Calculated properties

double perovskite Sr2ScSbO6 in P2_1/c, #14 | r2SCAN+rVV10 | density: 5.63 g/cm³ | energy relative to competing phases: -101 meV/atom | E_coh: 5.84 eV atom⁻¹; vs experiment: Sr2ScSbO6 (tetragonal): density 5.49 g/cm³
Sr2BN2F in Pnma, #62 | r²SCAN | density: 3.94 g/cm³ | energy relative to competing phases: -18 meV/atom | E_coh: 5.42 eV atom⁻¹; vs experiment: Sr2BN2F (orthorhombic): density 3.933 g/cm³ (X-ray density)
HfHg in Imma, #74 | r²SCAN | bulk modulus: 114 GPa
FrLaO2 in R-3m, #166 | r²SCAN (remark: without LO-TO splitting) | highest Γ-point phonon frequency: 411 cm^-1
TiP-type ZrAs | GGA-PBEsol | room-temperature resistivity: 30.9 μΩ·cm; vs experiment: resistivity 393 μΩ cm (powder, 300 K, four-lead)
rock-salt TiC in Fm-3m | GGA-PBEsol | cell length a: 4.292 Å | density: 5.029 g/cm³ | mean nearest-neighbor separation: 2.146 Å | mean nearest-neighbour (NN) distance of titanium for a coordination number of 6: 2.146 Å; vs experiment: a = 4.325 Å (fcc (rock-salt)), density 4.94 g/cm³ (cubic, single crystal, 298 K)
W3Ru in Pm-3m, #221 | r²SCAN | formation energy: 0.30 eV atom⁻¹
HfFe4Ge2 in Pnnm | r²SCAN | formation energy: -0.21 eV atom⁻¹
RbGeCl3 in P2_1/m, #11 | HSE | theoretical minimum vertical gap between the valence and conduction bands: 4.63 eV; vs experiment: optical gap 3.9 eV (powder, UV-visible absorption edge)
xenotime-type EuAsO4 | GGA-PBE | theoretical band gap Eg: 0.00 eV
ordered Cs0.5Li0.5ScS2 in R-3m, #166 | r2SCAN+rVV10 | density: 3.46 g/cm³ | energy relative to competing phases: 11 meV/atom | E_coh: 4.91 eV atom⁻¹
In2S2Br in C2/m, #12 | HSE | theoretical band gap Eg: 2.23 eV